Simulation summary

Task: estimate the r2SCAN result for N at an interstitial site in RuMgO<sub>4</sub> (space group P2/c).
Answer: volume that one added N atom takes up 16.1 Å³ and change of the cell's net moment with one N atom added 0.87 μB

Task: estimate the r²SCAN+rVV10 with HSE06 band edges result for cubic SiC<sub>2</sub>N<sub>4</sub> (110) grown on cubic ScPdSb (110).
Answer: valence offset (film less substrate) -1.78 eV and conduction offset (film less substrate) 3.38 eV

Q: What does r2SCAN give for Ga<sub>5</sub>Fe<sub>6</sub> (space group C2/m)?
A: The mean Bader basin volume (Fe) is 12.2 Å³ and the mean Bader basin volume (Ga) is 14.3 Å³.

Task: estimate the HSE06 result for TaV2SiC4 (space group P3m1) (-1% biaxial strain in the (10-10) plane).
Answer: density of states within about 0.2 eV of the Fermi level 0.411 states/eV per atom, energy relative to the unstrained cell 2.844 meV/atom and mean in-plane stress, positive in tension -4.003 GPa

Task: estimate the r²SCAN+rVV10 result for ReCs<sub>2</sub>I<sub>2</sub>Cl<sub>4</sub> (space group I4/mmm).
Answer: magnetic moment 0.0 μB/atom

Q: What does LDA give for neutral antisite P on the As sublattice (site 2 of 4) in Al<sub>3</sub>In<sub>2</sub>PAs<sub>4</sub> (space group P1) (30-atom cell)?
A: The theoretical widest gap near the Fermi level is 0.934 eV and the theoretical gap between filled and empty levels is 0.934 eV.

Task: estimate the r²SCAN+rVV10 result for a film of face-centered cubic Al (111) on hexagonal Nb<sub>2</sub>GaC (0001).
Answer: work of separation 3.89 J/m², shortest distance across 2.68 Å and contact potential -0.761 eV

Task: estimate the HSE06 result for a Cl dopant on an O site in Mo<sub>10</sub>Ag<sub>6</sub>O<sub>33</sub> (space group P-1) (site 2i at 0.04 0.62 0.63).
Answer: transition level above valence band (+1/0) 1.44 eV, transition level below conduction band (+1/0) 1.68 eV, transition level above valence band (0/-1) 2.91 eV and transition level below conduction band (0/-1) 0.21 eV

Q: What does PBEsol give for SrSe<sub>2</sub> (space group C2/c)?
A: The volume is 28 Å³/atom.

Q: What does r²SCAN+rVV10 give for CsCdAuS2 (space group Cmme)?
A: The volume is 28 Å³/atom.
As measured, it has a volume of 27.93 Å³/atom (diffraction).

Q: What does HSE06 give for the Zr-Mo pair (Zr<sub>In</sub>–Mo<sub>In</sub>) in bixbyite In<sub>2</sub>O<sub>3</sub>?
A: The binding energy (positive if they attract) (Fermi level at the host's own trapped hole's level) is -0.90 eV, the binding energy (positive if they attract) (Fermi level at mid-gap) is -0.90 eV, the binding energy (positive if they attract) (Fermi level at the conduction band's bottom) is -0.28 eV and the binding energy (positive if they attract) (between neutral defects) is -0.28 eV.

Task: estimate the r2SCAN result for C<sub>8</sub>H<sub>12</sub>Br<sub>2</sub>N<sub>5</sub>ORe (space group P-1).
Answer: r2SCAN gap without the coupling 2.25 eV

Task: estimate the rVV10 result for P (space group P2/m) (+0.5% uniaxial strain along [010]).
Answer: lowest optical phonon at the zone centre (negative if imaginary) 145.1 cm⁻¹

Q: What does r²SCAN+rVV10 give for Al<sub>2</sub>ZnTeSe<sub>3</sub> (space group P1)?
A: The elastic constant (C45) is -0.8 GPa, the elastic constant (C46) is 0.2 GPa and the elastic constant (C56) is 1.1 GPa.

Q: What does r²SCAN+rVV10 give for a film of rhombohedral B<sub>6</sub>As (0001) on cubic CaTe (100), lattice match 2?
A: The work of separation is 0.919 J/m², the shortest distance across is 2.33 Å and the interface dipole is 1.94 eV.

Q: What does HSE06 give for Hg<sub>3</sub>ZnMg<sub>2</sub>Se<sub>3</sub>Te<sub>3</sub> (space group Cm)?
A: The volume is 30 Å³/atom.